Values from experiment

Q: What unit-cell volume has been measured for C6H8N4S (C2/c, 152 atoms per cell, 293 K, diffraction)?
A: 1510 Å³.

Q: What unit-cell volume has been measured for Hg3AsS4Br (hexagonal, P63mc, Z = 2)?
A: 448 Å³.

Q: What unit-cell volume has been measured for AgC4O2NH8S (P212121, Z = 4, 90 K, diffraction)?
A: 662 Å³.

Task: give the experimental result for Si2H3C2Cl5 (P-1, 24 atoms per cell, 293 K, diffraction).
Answer: unit-cell volume 455 Å³

Task: give the experimental result for GdP (Fm-3m, 8 atoms per cell).
Answer: unit-cell volume 186 Å³

Q: What unit-cell volume has been measured for NbSiPd (Pnma, Z = 4, Guinier powder X-ray diffraction)?
A: 180 Å³.

Task: give the experimental result for NiH20S2N2O14 (P21/c, Z = 2, 298 K, diffraction).
Answer: unit-cell volume 685 Å³

Q: What unit-cell volume has been measured for HoInCu4 (cubic C15b, F-43m, 24 atoms per cell, single crystal, 120 K, single-crystal X-ray diffraction)?
A: 370 Å³.

Task: give the experimental result for C6H8O5Cl4 (P-1, 46 atoms per cell, 115 K, diffraction).
Answer: unit-cell volume 535 Å³

Task: give the experimental result for LiAg2Sn (Fm-3m, Z = 4, 293 K, diffraction).
Answer: unit-cell volume 286 Å³

Q: What unit-cell volume has been measured for AgNO3 (calcite type (NaNO3 structure), hexagonal cell, R-3c, hexagonal axes, 30 atoms per cell, 437 K)?
A: 400 Å³.

Task: give the experimental result for C12H10ClO (P-1, 48 atoms per cell, 293 K, diffraction).
Answer: unit-cell volume 505 Å³

Q: What unit-cell volume has been measured for NaH3C3N3O3Cl (P63/mmc, Z = 2, synchrotron powder X-ray diffraction)?
A: 325 Å³.

Q: What unit-cell volume has been measured for SrSe (NaCl type, Fm-3m, 8 atoms per cell, 298 K)?
A: 243 Å³.

Task: give the experimental result for UO2 (fluorite, Fm-3m, Z = 4, powder).
Answer: unit-cell volume 164 Å³

Q: What unit-cell volume has been measured for YFeO3 (Pnma, 20 atoms per cell, powder XRD)?
A: 227 Å³.